Simulation summary

crystal  symmetry  system  functional  result  measured
CdMnS2  Cm  +2.4% uniaxial strain along [100]  GGA-PBE  calculated band gap 1.16 eV  unstrained Mn0.5Cd0.5S (alloy): optical gap 2.24 eV (powder, direct-gap plot, (αhν)^2, diffuse reflectance Tauc plot)
Rb<sub>2</sub>K<sub>4</sub>O<sub>3</sub>  C2/m  -  r²SCAN  formation energy -1.12 eV per atom  -
MgAl<sub>2</sub>S<sub>4</sub> (magnesium thioaluminate)  I-42m  -  PBEsol, quasi-harmonic to first order  mean linear thermal expansion at 300 K by PBEsol 6.1 10⁻⁶/K; mean linear thermal expansion from 300 to 1000 K by PBEsol 7.1 10⁻⁶/K; mean Grüneisen parameter at 300 K by PBEsol 0.46  -
Na<sub>2</sub>Li<sub>7</sub>As<sub>3</sub>  I4/mmm  -  GGA-PBEsol  magnetic moment 0.00 μB per atom  -
Cu<sub>3</sub>FeS<sub>4</sub>  P2<sub>1</sub>/m  -  GGA-PBE  formation energy -0.26 eV per atom  -
MgGeN<sub>2</sub> (magnesium germanium nitride)  R-3m  -  PW91  static dielectric constant 24.2  -
LiCa<sub>3</sub>SbO<sub>6</sub>  R-3c  -  r²SCAN  formation energy -2.66 eV per atom  -
CaPtAl<sub>2</sub>  Cmcm  -  GGA-PBE  magnetic moment 0.00 μB per atom  -
CsNaCoO<sub>3</sub>  P2<sub>1</sub>  -  r²SCAN+rVV10  largest atomic moment 2.78 μB; magnetisation 0.00 T; lead of parallel spins over the best other order -276 meV per magnetic atom  -
CsCuHg<sub>2</sub>Se<sub>3</sub>  Ama2  -  r²SCAN+rVV10  mass that the first step takes up as O2 0.8 %  -
ordered Ga<sub>0.5</sub>Al<sub>0.5</sub>N  P4/mmm  -0.75% uniaxial strain along [110]  GGA-PBEsol  longitudinal speed of sound in a polycrystal 9.239 km/s; transverse speed of sound in a polycrystal 5.628 km/s; elastic Debye temperature 894.4 K  -
USi (uranium monosilicide)  Pnma  -  r²SCAN  density 11.97 g/cm³; cohesive energy 5.45 eV/atom; states at Fermi level 1.04 per eV per atom  density 10.4 g/cm³ (orthorhombic, theoretical density)
alpha-elemental tantalum  -  -  r²SCAN  volume 18.1 Å³ per atom  volume 18.06 Å³/atom (diffraction)
RbMoO3F  Cm  -  r²SCAN  density 4.24 g/cm³; energy above competing phases 3 meV/atom; cohesive energy 5.06 eV/atom  -
Ca<sub>3</sub>InSb<sub>3</sub>  Cm  -  BEEF-vdW  magnetic moment 0.00 μB per atom  -
Sr<sub>2</sub>Cu<sub>2</sub>CoO<sub>2</sub>Se<sub>2</sub>  I4/mmm  -  HSE  calculated band gap 2.22 eV  -